Q: What does r2SCAN meta-GGA give for rhombohedral Ba2Hf7O16 (R-3) (at 300 K)?
A: The force from third-order IFCs as % of that from second-order IFCs at classical thermal displacements is 13, the four-phonon percentage of the total scattering rate of heat-carrying phonons is 7 and the Wigner coherence term as a percentage of total κL is 14.

Q: What does r2SCAN meta-GGA give for orthorhombic HgP2 (Pna21) (remark: signs depend on the cell's orientation)?
A: The second-harmonic generation coefficient d33 is -40.3 pm/V, the second-harmonic generation coefficient d31 is 30.9 pm/V and the second-harmonic generation coefficient d32 is -4.70 pm/V.

Task: estimate the r2SCAN meta-GGA result for trigonal Sr3Ag2Sn2P4 (P-3m1).
Answer: lowest zone-center optical phonon frequency (negative if imaginary) -29.39 cm^-1

As measured, Ca2NH (Fd-3m) has a volume of 16.28 Å³/atom (293 K, diffraction).
Q: What does r2SCAN meta-GGA give for Ca2NH (Fd-3m)?
A: The cell volume per atom is 15.9 Å³/atom.

Task: estimate the r²SCAN with HSE06 band edges result for an As antisite on the P site in cubic Ga4AsP3 (P-43m) (in the growth that favours it most).
Answer: formation energy (EF = Eg/2) -0.01 eV

Task: estimate the r2SCAN meta-GGA result for monoclinic Ca3Ni2Sn4 (C2/m) (remark: metallic, and in good metals electrons carry most of the heat).
Answer: ratio of bulk to shear moduli (K/G) 2.02, longitudinal sound velocity vL 4.19 km s⁻¹, vt 2.29 km s⁻¹, average speed of sound 2.55 km s⁻¹, Debye characteristic temperature 264 K and κ_min 0.59 W/(m K)

Task: estimate the HSE06 hybrid DFT result for triclinic C8H8DyNO9(101) (P-1) (O-terminated, with O and H beneath, from the bulk band edges) (remark: 4f levels left out).
Answer: surface electron affinity χ 2.71 eV

Task: estimate the AM05 result for PdH (Fm-3m).
Answer: ΔHf -0.14 eV/atom

Q: What does r²SCAN+rVV10 give for a neutral S monovacancy in α-GeS (S-rich)?
A: The ΔEf without atomic relaxation is 2.83 eV and the total magnetic moment change ΔM is 0.0 Bohr magnetons.

Task: estimate the r2SCAN meta-GGA result for orthorhombic LuIrH3 (Cmcm).
Answer: D(EF) 0.073 per eV per atom

Task: estimate the r2SCAN meta-GGA result for Ba(O2)F (Cm).
Answer: E_above_hull 95 meV per atom, cohesive energy (E_coh) 4.41 eV/atom and ρ_calc 4.66 g cm⁻³

Task: estimate the r²SCAN shifted to the HSE06 gap result for monoclinic Na2ErYS4 (P2/m).
Answer: long-wavelength limit of the optical refractive index n∞ 2.20, ε_inf 4.86, real part of the complex refractive index at 589 nm 2.31, long-wavelength birefringence 0.108, Δn at 589 nm 0.133 and reciprocal dispersive power 16

Task: estimate the r²SCAN+rVV10 result for triclinic K4NiP2S8 (P-1).
Answer: electron effective mass along a direction 24° from [10−1] 1.9 m_e, electron effective mass along a direction 5° from [101] 5.4 m_e and effective electron mass at 2° to the b* axis 36 m_e

Task: estimate the r2SCAN meta-GGA result for hexagonal MgGa4Al (P-6m2).
Answer: C_abs/V of a small sphere in water (400–700 nm) 4.9 μm²/μm³ and C_abs/V of a small sphere in water (700–1350 nm) 2.0 μm²/μm³

Q: What does r²SCAN+rVV10 give for monoclinic Ba3Sn2Sb4 (C2/m)?
A: The DOS-weighted average of E − EF over occupied Sb 5s states is -8.98 eV, the number of electrons in occupied 5p states per Sb atom is 4.1 and the DOS-weighted average of E − EF over occupied Sb 5p states is -2.18 eV.

Task: estimate the r²SCAN+rVV10 result for zinc-blende InAs.
Answer: specific heat capacity at 300 K 0.251 J/(g K)

Q: What does r2SCAN meta-GGA give for rhombohedral Al4Zr2C5 (R-3m) (+1% uniaxial strain along [1-100])?
A: The mean ε_trans is -0.208 %.

Experimentally, Zr2O(PO4)2 (β, Cmce) has a thermal conductivity of 4.01 W/(m K) (ceramic, 298 K, about 96% dense).
Q: What does r2SCAN meta-GGA give for alpha-Zr2O(PO4)2 (C2/m) (at 300 K)?
A: The lattice thermal conductivity along the a axis is 4.2 W/(m K), the b-direction phonon thermal conductivity kph is 7.0 W/(m K) and the c-axis phonon thermal conductivity kph is 2.9 W/(m K).

Task: estimate the PET-MAD-S 1.6+D3(BJ) (machine-learned potential) result for a 2D sheet of tetragonal ZrTe (P4/nmm) (1 layer).
Answer: cleavage energy 0.51 J/m²

Task: estimate the r2SCAN meta-GGA result for cubic Ni7Pd (Fm-3m).
Answer: ΔHf 0.04 eV/atom

Task: estimate the r²SCAN+rVV10 with HSE06 band edges result for a P dopant on a S site in hexagonal HfS2 (P63/mmc).
Answer: 0–0 transition energy for electron capture starting from charge state 0 1.13 eV, dFC (electron capture, initial charge state 0) 0.53 eV, mean phonon energy ħω for electron capture at q = 0 25 meV, lower limit of the Huang-Rhys parameter for electron capture at q = 0 21.1, classical ΔEb for nonradiative electron capture at charge 0 0.17 eV and luminescence peak if a centre of charge 0 captures an electron radiatively 0.60 eV

Q: What does r²SCAN+rVV10 give for monoclinic Na3Y2PuSe6 (C2/m)?
A: The net spin moment is 0.00 μB/atom.

Q: What does r2SCAN meta-GGA give for tetragonal La2MnCuN (P4/mmm)?
A: The free-carrier plasma frequency is 3.08 eV, the rms band velocity at the Fermi level is 3.15 ×10⁵ m/s, the product of electrical resistivity ρ and carrier mean free path λ is 17.6 ×10⁻¹⁶ Ω m², the smallest principal plasma frequency is 2.85 eV, the maximum plasma frequency is 3.19 eV and the ρ0λ along the best axis is 16.0 ×10⁻¹⁶ Ω m².

Task: estimate the r2SCAN meta-GGA result for monoclinic HfPd2Au6 (C2/m).
Answer: elastic modulus c46 -1.9 GPa

Q: What does r2SCAN meta-GGA give for hexagonal Ti4RhC2Se (P-6m2)?
A: The principal EFG component Vzz at the Rh site is 15.5 ×10²¹ V/m², the η of the EFG at Rh is 0.00, the principal EFG component Vzz at the C site is 0.24 ×10²¹ V/m², the η of the EFG at C is 0.00, the principal EFG component Vzz at the Se site is 6.70 ×10²¹ V/m² and the η of the EFG at Se is 0.00.

Task: estimate the r2SCAN meta-GGA result for rhombohedral La2H4S (R-3m) (at 600 K).
Answer: frequency at 50% cumulative lattice thermal conductivity 81 cm^-1 and frequency at 90% cumulative lattice thermal conductivity 156 cm^-1

Task: estimate the r²SCAN+rVV10 result for orthorhombic YCuMnTe3 (Cmcm) (at 300 K).
Answer: a-axis lattice thermal conductivity of a single 100 nm grain 2.2 W/(m K), lattice contribution to the thermal conductivity along b within one grain of size 100 nm 0.31 W/(m K) and lattice thermal conductivity along the c axis within a single 100 nm grain 1.2 W/(m K)

Q: What does r2SCAN meta-GGA give for triclinic Sr16Cu8O23 (P-1)?
A: The shear modulus G is 57.2 GPa, the Young's modulus (Y) is 145 GPa, the Poisson's ratio σ is 0.26, the ρ_calc is 5.44 g cm⁻³, the bulk modulus under hydrostatic loading is 101 GPa and the universal anisotropy factor AU is 0.27.

Task: estimate the r2SCAN meta-GGA result for triclinic Rb2Al2O(AsO4)2 (P-1).
Answer: theoretical minimum direct band gap 4.71 eV

Q: What does r²SCAN+rVV10 give for the 119Sn Mössbauer spectrum of Sn2SeS (R-3m)?
A: The δIS (Sn, rel. to CaSnO3 or SnO2) is 3.75 mm/s, the quadrupole splitting ΔEQ of Sn is 0.02 mm/s and the η of the EFG at Sn is 0.00.

Q: What does r2SCAN meta-GGA give for tetragonal HfTiPdCu (P4mm)?
A: The C_abs/V of a small sphere in water (400–700 nm) is 14 μm²/μm³ and the C_abs/V of a small sphere in water (700–1350 nm) is 4.7 μm²/μm³.

Q: What does r²SCAN+rVV10 give for amorphous Al0.51Hf0.26Y0.23Ox (remark: a learned potential made the glass)?
A: The phonon heat capacity Cv(100 K) in the harmonic approximation is 0.161 J/(g K), the phonon heat capacity Cv(150 K) in the harmonic approximation is 0.254 J/(g K), the phonon heat capacity Cv(200 K) in the harmonic approximation is 0.332 J/(g K), the phonon heat capacity Cv(250 K) in the harmonic approximation is 0.392 J/(g K), the phonon heat capacity Cv(300 K) in the harmonic approximation is 0.438 J/(g K) and the phonon heat capacity Cv(400 K) in the harmonic approximation is 0.499 J/(g K).